tetragonal AgAlTe2 (P-4m2, #115); rSCAN (remark: doubtful: it includes the strain energy of another functional's geometry); formation energy -0.41 eV/atom
hexagonal Mg6PtGa2 (P-62m, #189); r2SCAN meta-GGA; C11 118 GPa; C12 34.5 GPa; C13 40.4 GPa; C33 64.1 GPa; C44 34.4 GPa
amorphous Sb37Ge31Te27Se5; r2SCAN+rVV10 (remark: a learned potential made the glass; its conductivities tend to be high); 300 K min. thermal conductivity (Cahill-Pohl) 0.31 W/(m K); high-temperature k_min from the Cahill model 0.32 W/(m K); longitudinal sound velocity 2.65 km s⁻¹; transverse sound velocity vt 1.47 km s⁻¹
La4AsPSe2 (P2/m); r2SCAN+rVV10; lanthanum 5d occupation number per atom 2.0; lanthanum 4f occupation number per atom 0.2; La 4f-band center vs. EF (occupied states) -2.37 eV; arsenic 4s occupation number per atom 1.4; As 4s-band center vs. EF (occupied states) -10.56 eV; arsenic 4p occupation number per atom 3.7
rhombohedral W2Os2N (R-3m, #166); vdW-DF-cx; magnetic moment per atom 0.00 μB per atom
hexagonal YPd2In3 (P6/mmm, #191); r2SCAN+D3(BJ); mean atomic volume 20.8 Å³ per atom
hexagonal SrTe (P6_3/mmc, #194), (10-10) surface, 4.0 Å thin film; evGW0@PBEsol; calculated electronic band gap 4.10 eV; vs observed: bulk SrTe (Fm-3m): smallest direct gap 3.6 eV (optical spectroscopy)
Y2Ir2In (Immm), +1.5% biaxial strain in the (100) plane; HSE06 hybrid DFT; density of electronic states g(E) within roughly 0.2 eV on either side of the Fermi level 0.450 states/eV per atom; elastic strain energy 4.610 meV per atom; mean in-plane normal stress in the tension-positive convention 2.284 GPa
Ta4Nb3 (I4/mmm); r2SCAN meta-GGA; density of electronic states g(E) within roughly 0.2 eV on either side of the Fermi level 1.393 states/eV per atom
monoclinic Ga2O3, (Va_Ga–H_i) defect complex; HSE06 hybrid DFT (remark: v_Ga–H_i can rearrange into a lower defect; the host may rearrange around v_Ga(-2); v_Ga can rearrange into a lower defect); pairing energy for Fermi energy at mid-gap (energy cost of separating the pair) 2.30 eV
rhombohedral Ta2FeZn3 (R-3m, #166), keeping the Zr2FeZn3 lattice; MACE-MPA-0 (machine-learned potential); ω_max(Γ) of the simulation cell 258.9 1/cm
orthorhombic SrAlGaSe4 (Ama2, #40); HSE06 hybrid DFT; calculated electronic band gap 3.38 eV